Pt2Si3 (Pnma) by DFT (r2SCAN) → cell volume per atom 16.0 Å³ per atom
Mn8Ru (I4/mmm) by DFT (r2SCAN) → free-carrier plasma energy without interband screening 2.52 eV, unscreened plasma energy (minimum over polarisation directions) 1.75 eV, lowest plasmon energy 12.54 eV, solar absorptance of an opaque sample 42 %, visible transmittance T_vis at a film thickness of 10 nm 17 %, bandwidth of hyperbolic dispersion 0.00 eV
orthorhombic O6OsTlU (Imma) by DFT (r2SCAN) → energy above hull (E_hull) 34 meV atom⁻¹, cohesive energy (E_coh) 5.67 eV atom⁻¹, density 8.00 g/cm^3, ΔH_f (incl. SOC) -2.042 eV atom⁻¹
RbErO2 (R-3m), holes by hybrid DFT (HSE06) → maximum power factor divided by relaxation time at 300 K 41 ×10¹⁰ W/(m K² s), maximum power factor divided by relaxation time at 600 K 62 ×10¹⁰ W/(m K² s), maximum power factor divided by relaxation time at 900 K 70 ×10¹⁰ W/(m K² s)
tetragonal Ba4CaF10 (I4/m) by DFT (r2SCAN) → Ba RMS displacement per axis at 298 K 0.090 angstrom, Ca RMS displacement per axis at 298 K 0.096 angstrom, F RMS displacement per axis at 298 K 0.114 angstrom
ScNb3Ru4 (Pmmm) by DFT (r2SCAN) → ω_p 4.39 eV, Fermi velocity v_F (rms) 3.71 ×10⁵ m/s, product of resistivity and mean free path 11.0 ×10⁻¹⁶ Ω m², minimum plasma frequency 3.23 eV, maximum Drude plasma frequency 5.05 eV, ρλ along the most favorable axis 8.26 ×10⁻¹⁶ Ω m²
magnesium oxide, B-H pair (B_Mg–H_i) by DFT (r2SCAN) (remark: at or just beyond a band edge in HSE06) → E(0/2-) - E_VBM 5.87 eV
orthorhombic Ge3Y2Zn (Pnma) by DFT (r2SCAN) → 4d-projected electron count per Y site in the occupied bands 2.2, centre of gravity of the occupied Y 4d states with respect to the Fermi energy -2.82 eV, 3d-projected electron count per Zn site in the occupied bands 9.9, centre of gravity of the occupied Zn 3d states with respect to the Fermi energy -7.78 eV, 4s-projected electron count per Ge site in the occupied bands 1.4, centre of gravity of the occupied Ge 4s states with respect to the Fermi energy -8.94 eV
tetragonal Cd4LiRh3 (I4/mmm) by DFT (r2SCAN) → lithium electric field gradient (V_zz) 0.00 ×10²¹ V/m², cadmium electric field gradient (V_zz) -5.02 ×10²¹ V/m², asymmetry parameter η of the Cd EFG tensor 0.87
pyrochlore-type In2O7Pd2, at a temperature of 300 K by DFT (r2SCAN) → cubic force at classical thermal amplitudes (% of harmonic) 12, 4ph percentage of the scattering rate of heat-carrying modes 6, percentage of κ_lat carried by phonon coherences 5
RbNa5I6 (C2/m) by r2SCAN+rVV10 → energy above hull (E_hull) 20 meV atom⁻¹, cohesive energy (E_coh) 2.76 eV atom⁻¹, density 3.76 g/cm^3, ΔH_f (incl. SOC) -1.477 eV atom⁻¹
tetragonal Hf3PtRu2 (P4/mmm) by DFT (r2SCAN) → Hf 5d PDOS at E_F (states/eV/Hf atom) 0.54, Ru 4d PDOS at E_F (states/eV/Ru atom) 0.33, Pt 5d PDOS at E_F (states/eV/Pt atom) 0.48
orthorhombic O6PdPt2Zn (Cmmm) by r2SCAN + SOC (remark: The undoped crystal's own electrons and holes change the coefficient by 10 μV/K or more up to 10¹⁹ per cm³ at 900 K, and the second set's often at heavier doping and lower temperature too. Those values hang on the gap, and on giving electrons and holes the same relaxation time. r2SCAN usually makes a gap too narrow. HSE06 gives these bands a gap of 2.18 eV) → Seebeck coefficient at zero doping and 600 K with 1/τ(E) ∝ DOS(E) 584 μV/K, Seebeck coefficient at zero doping and 900 K with 1/τ(E) ∝ DOS(E) 454 μV/K
trigonal BrHIPr (P-3m1) by r2SCAN+rVV10 (remark: 4f levels left out) → energy above hull (E_hull) 3 meV atom⁻¹, density 5.42 g/cm^3, ΔH_f (incl. SOC) -1.588 eV atom⁻¹
Pr2HgO2 (I4/mmm) by DFT (r2SCAN) → shear modulus 26 GPa, E 70 GPa
Nb7C2N5 (Immm), +2% biaxial strain in the (010) plane by DFT (r2SCAN) → cell length a 3.185 angstrom, unit-cell edge length b 4.353 angstrom, c-axis length 22.67 angstrom, density 7.864 g/cm^3, ⟨d_NN⟩ 2.185 angstrom, shortest bond length from N to its first coordination sphere 2.177 angstrom
orthorhombic CaLa2Se3 (Immm) by r2SCAN+rVV10 → CIELAB lightness L* 48, a* value -5, b* coordinate in CIELAB colour space 19, C* value in CIELAB color space 19
monoclinic Pt2YZr (P21/m) by DFT (r2SCAN) → average Y Bader charge 1.75 e, average Zr Bader charge 1.77 e, average Pt Bader charge -1.76 e
RuMo2Se4 (P-1), interstitial H, in the growth that favours it most by r2SCAN with HSE06 band edges → formation energy ΔE_f with the Fermi level at the center of the bandgap 1.52 eV
monoclinic AgSbTe (C2/c) by B3PW91 → theoretical minimum direct band gap 1.268 eV
(110) monoclinic Ni5O8 surface (C2/m), O-terminated, with O and Ni beneath, from the bulk band edges by hybrid DFT (HSE06) → surface electron affinity (EA) 4.95 eV
r-boron monosulfide (R-3m) by r2SCAN+D3(BJ) (remark: doubtful: the cell may not be fully relaxed) → c-axis length 20.25 angstrom, density 2.629 g/cm^3 [experimental value: a = 3.059, c = 20.371 Å (rhombohedral r-BS, hexagonal setting, powder X-ray diffraction)]
orthorhombic AgCaLaSSe2 (Cmcm) by r2SCAN+rVV10 → electron effective mass along [100] 0.58 m_0, electron effective mass along the b axis 1.5 m_0, effective electron mass in the c direction 1.6 m_0
monoclinic CuLaS2 (P21/c) by DFT (r2SCAN) → ν of the strongest IR band 183 cm⁻¹, integrated intensity of the strongest infrared absorption band 342 km/mol, IR intensity summed over all modes 1646 km/mol, maximum polar-mode LO frequency ω_LO 311 cm⁻¹